We ran r²SCAN+U and HSE06 on SrMnN2 (P21/c) and found that its highest polar longitudinal frequency is 711 cm-1.

We ran r2SCAN on Sc2Ni3PtSi4 (P-4m2, tetragonal) and found that its net magnetic moment is 0.00 μB/atom.

We ran PBEsol on Sr3CaSO3 (Pm-3m) (remark: doubtful: the cell and its end members may not have kept one structure) and found that its energy of mixing from Sr3CaO4 and Sr3CaS4 in the Pm-3m structure is 266.1 meV/atom.

We ran HSE06 on Ag on Zn's site in zinc-blende ZnS (F-43m) and found that its transition level above valence band (+1/0) is 0.03 eV, its transition level below conduction band (+1/0) is 3.34 eV, its transition level above valence band (0/-1) is 0.60 eV and its transition level below conduction band (0/-1) is 2.78 eV. As measured, ZnS (phase not stated) has a defect level above the valence band of 720 meV (for Ag, acceptor).

We ran LDA on Pd2Tl3 (P-3m1) and found that its lowest optical phonon at the zone centre (negative if imaginary) is 64.03 cm⁻¹.

When Ba2SrZn2 (Cmmm, orthorhombic) is calculated with r2SCAN, the nearest neighbours (Zn–Zn) is 2.58 Å, the nearest neighbours (Ba–Zn) is 3.49 Å and the nearest neighbours (Sr–Sr) is 4.43 Å.

When Sr6Te3S2Se (C2, monoclinic) is calculated with PBEsol, the volume is 31.8 Å³/atom.

We ran r²SCAN+rVV10 on C4H10Cl4MoO2 (Cc, monoclinic) and found that its net magnetic moment is 0.10 μB/atom.

We ran r2SCAN on HoRuGe (101) (Pnma, orthorhombic) and found that its work function is 3.13 eV.

When Cs4Sb2IBrCl10 (Cmmm, orthorhombic) is calculated with HSEsol, the computed band gap with spin-orbit coupling is 0.42 eV, the density is 3.70 g/cm³ and the energy above competing phases is 16 meV/atom.

When Ag2GaAl (R3m, rhombohedral) is calculated with r2SCAN, the mean Bader basin volume (Ag) is 18.8 Å³, the mean Bader basin volume (Ga) is 16.5 Å³ and the mean Bader basin volume (Al) is 12.7 Å³.

We ran r2SCAN on V4CrCo (P4/mmm, tetragonal) and found that its mean Bader charge (V) is 0.37 e, its mean Bader charge (Cr) is -0.46 e and its mean Bader charge (Co) is -1.03 e.

We ran HSE06 on YSn2S3Cl (Cm) and found that its computed band gap is 2.09 eV.

We ran r²SCAN+rVV10 shifted to the HSE06 gap on Rb3PmEr2S6 (C2/m, monoclinic) and found that its refractive index at long wavelengths is 2.15, its electronic permittivity is 4.63, its refractive index at 589 nm is 2.25, its birefringence at long wavelengths is 0.089, its birefringence at 589 nm is 0.113 and its Abbe number is 15.

We ran r²SCAN+rVV10 on BiCuO2 (P21/m) and found that its bulk over shear modulus is 2.39, its longitudinal sound speed is 3.28 km/s, its transverse sound speed is 1.70 km/s, its mean sound speed is 1.90 km/s, its Debye temperature is 226 K and its minimum lattice thermal conductivity is 0.59 W/(m K).

We ran PBEsol on inverse Heusler Fe2CoSi (F-43m, cubic) and found that its net magnetic moment is 1.22 μB/atom. Experiment gives it a saturation moment per atom of 1.22 μB (polycrystal, 5 K, SQUID magnetometry at 5 T).

We ran r²SCAN with HSE06 band edges on the sulfur vacancy in Mg3HgS4 (P-43m, cubic) (under the most favorable growth conditions for the defect) (remark: further charges may be stable) and found that its formation energy with Fermi level at valence band top (charge +2) is -0.50 eV, its formation energy with Fermi level at valence band top (charge +1) is 1.45 eV and its formation energy with Fermi level at valence band top (charge 0) is 2.42 eV.

When MgZn3O4 (R-3m, rhombohedral) is calculated with r2SCAN, the lattice constant a is 3.012 Å, the lattice constant c is 29.47 Å, the density is 6.121 g/cm³, the mean distance to the nearest neighbour is 2.122 Å, the shortest distance from Zn to its first shell of neighbours is 2.135 Å and the longest distance from Zn to its first shell of neighbours is 2.144 Å.

When Dy2S3 (Pnma, orthorhombic) (absolute temperature 300 K) is calculated with r2SCAN, the frequency below which heat is carried in 100 nm grains (50%) is 64 cm-1 and the frequency below which heat is carried in 100 nm grains (90%) is 137 cm-1.

We ran r2SCAN on Y4CS (P2/m, monoclinic) and found that its shear modulus is 31.8 GPa, its Young's modulus is 81.3 GPa, its Poisson ratio is 0.28, its density is 4.46 g/cm³, its hydrostatic bulk modulus is 60.8 GPa and its universal anisotropy index is 1.6.

When GaF3 (Pm-3m, cubic) is calculated with r2SCAN, the mean Bader basin volume (Ga) is 6.3 Å³ and the mean Bader basin volume (F) is 14.5 Å³.

When TlPb2PuCl8 (Pmmm, orthorhombic) is calculated with r²SCAN+rVV10, the net magnetic moment is 0.42 μB/atom.

We ran r2SCAN on Sr2Ru2Ge2C (C2/m, monoclinic) and found that its interband ε2 (0.5 eV) is 18, its interband ε2 (0.75 eV) is 16, its interband ε2 (1 eV) is 15, its interband ε2 (1.25 eV) is 17, its interband ε2 (1.5 eV) is 13 and its interband ε2 (2 eV) is 13.

We ran r²SCAN+DMFT at 600 K with a fixed double counting on Mn2Co2Al3 (I4/mmm, tetragonal) (double counting: fixed, kelvin: 600) and found that its magnetic ions' share of the states at the poorer edge of the gap by DMFT, taken as 0 if there is no gap or a wide band sets it is 0.00 %.

We ran r2SCAN on Cu6Au5Zn (Immm, orthorhombic) and found that its interband ε2 (3 eV) is 6.8 and its interband ε2 (5 eV) is 4.8.

We ran r2SCAN on Y3Co2Cu (P4/mmm) and found that its nearest neighbours (Y–Co) is 2.91 Å and its nearest neighbours (Y–Cu) is 3.01 Å.

We ran r²SCAN+U on Ca2MnRhO6 (P21/m) (at 600 K) and found that its cubic forces at classical thermal displacements percent of harmonic is 23, its four phonon percent of heat carrying phonons scattering is 13 and its tunnelling percent of conductivity is 22.

When Li2PbNpCl8 (P-1, triclinic) is calculated with r²SCAN+rVV10, the sizes of spin moments (with spin-orbit coupling, Np) is 2.71 μB and the net spin moment (with spin-orbit coupling) is 2.87 μB per formula unit.

We ran r²SCAN+rVV10 on C9H6Br3N (P-1) and found that its energy above hull is 279 meV/atom, its cohesive energy is 4.84 eV/atom and its density is 2.53 g/cm³.

We ran r²SCAN+rVV10 on a-Bi0.67W0.33O1.995 (remark: a learned potential made the glass; the cells have voids; this method failed its lab check; its conductivities tend to be low) and found that its Allen-Feldman thermal conductivity (100 K) is 0.249 W/(m K), its Allen-Feldman thermal conductivity (150 K) is 0.314 W/(m K), its Allen-Feldman thermal conductivity (200 K) is 0.361 W/(m K), its Allen-Feldman thermal conductivity (250 K) is 0.395 W/(m K), its Allen-Feldman thermal conductivity (400 K) is 0.452 W/(m K) and its Allen-Feldman thermal conductivity (500 K) is 0.471 W/(m K).

We ran r2SCAN on La2IrPt3Ga4 (P-4m2, tetragonal) and found that its bulk modulus is 134 GPa.

When AgBr2 (C2/m, monoclinic) is calculated with r²SCAN+rVV10, the resistivity times mean free path along worst axis is 850 ×10⁻¹⁶ Ω m².